Computed values

formula & symmetry & case & method & remark & result & experimental value \\
\hline
orthorhombic Co10NiPtAl4 & Imm2 & - & WC & - & calculated band gap Eg 0.00 eV & - \\
tetragonal LaNi2Sn2 & I4/mmm & - & r2SCAN meta-GGA & - & Sn 5s PDOS per atom integrated over occupied states 1.4; occupied Sn 5s band center relative to the Fermi level -7.79 eV; Sn 5p PDOS per atom integrated over occupied states 2.9; occupied Sn 5p band center relative to the Fermi level -2.83 eV & - \\
tetragonal La2FeAgC & P4/mmm & - & r2SCAN meta-GGA & metallic, and in good metals electrons carry most of the heat & Pugh's ratio B/G 2.06; longitudinal wave speed cL 4.34 km s⁻¹; transverse elastic wave velocity vt 2.36 km s⁻¹; average sound velocity 2.63 km s⁻¹; Debye temperature θD 280 K; minimum lattice thermal conductivity 0.64 W/mK & - \\
hexagonal Nb3S4 & P63/m & - & DFT (PBEsol) & - & N(E) within ~0.4 eV of EF 0.402 states/eV per atom & - \\
monoclinic Ni(NO3)2·2H2O & P21/c & - & r2SCAN+U+rVV10 & - & conduction-band effective mass 6.50 m0 & - \\
tetragonal LaTa2Ge2 & I4/mmm & (100)-plane biaxial strain: -0.75% & TASK & - & N(E) within ~0.2 eV of EF 0.260 states/eV per atom & - \\
C7H7CuINO2 & P21/c & - & r2SCAN+rVV10 shifted to the HSE06 gap & - & static index of refraction (electronic only) 1.91; ε∞ 3.63; real refractive index (589 nm) 2.02; zero-frequency electronic birefringence Δn(0) 0.171; refractive-index anisotropy at 589 nm 0.229; direct absorption edge (α = 1 μm⁻¹) 2.03 eV & - \\
2H-WS2 & P63/mmc & - & r2SCAN+D3(BJ) & - & volume 18.0 Å^3/atom & volume 17.68 Å³/atom (diffraction) \\
hexagonal RbPdH3 & P63/mmc & - & DFT (PBEsol) & without LO-TO splitting & ω_max(Γ) 1443 cm-1 & - \\
monoclinic C11H14BrNO3 & P21 & - & r2SCAN+rVV10 & - & heat of formation -0.21 eV per atom & - \\
tetragonal Ac3V2N6 & I4/mmm & - & r2SCAN meta-GGA & - & N 2p PDOS per atom integrated over occupied states 3.9; occupied N 2p band center relative to the Fermi level -3.65 eV & - \\
tetragonal Mn2CoGa & P4mm & in the Mn2CoAl lattice & MACE-MPA-0 (machine-learned potential) & - & lowest Γ-point phonon frequency excluding acoustic modes (imaginary reported as negative) 152.8 cm-1 & - \\
α-boron & - & at 10 GPa & DFT (PBEsol) & - & GH 220.7 GPa; Young's modulus E in the Hill approximation 514.1 GPa; single-crystal elastic constant C11 543.6 GPa; single-crystal elastic constant C12 137.0 GPa; single-crystal elastic constant C13 67.43 GPa & B (phase not stated) at ambient pressure: Young's modulus 400 GPa (fiber, tensile); B (β-rhombohedral (R-105), R-3m) at ambient pressure: shear modulus 203 GPa (sound velocity) \\
amorphous 50.4CaO–27.3Al2O3–9.2BaO–2.2Y2O3–4.8B2O3–6.2MgO (mol%) & - & - & r2SCAN+rVV10 & a learned potential made the glass; this method failed its lab check; its conductivities tend to be low & harmonic (Allen-Feldman) thermal conductivity at 600 K 1.02 W/mK & - \\
cubic Y4AlBi & F-43m & - & r2SCAN meta-GGA & - & net μ_spin (SOC) 0.82 μB per formula unit & - \\
tetragonal Sr2Zn3In4Ga & P-4m2 & - & r2SCAN meta-GGA & - & Ga 4s PDOS per atom integrated over occupied states 1.2; occupied Ga 4s band center relative to the Fermi level -6.41 eV; Ga 4p PDOS per atom integrated over occupied states 2.4; occupied Ga 4p band center relative to the Fermi level -3.14 eV & - \\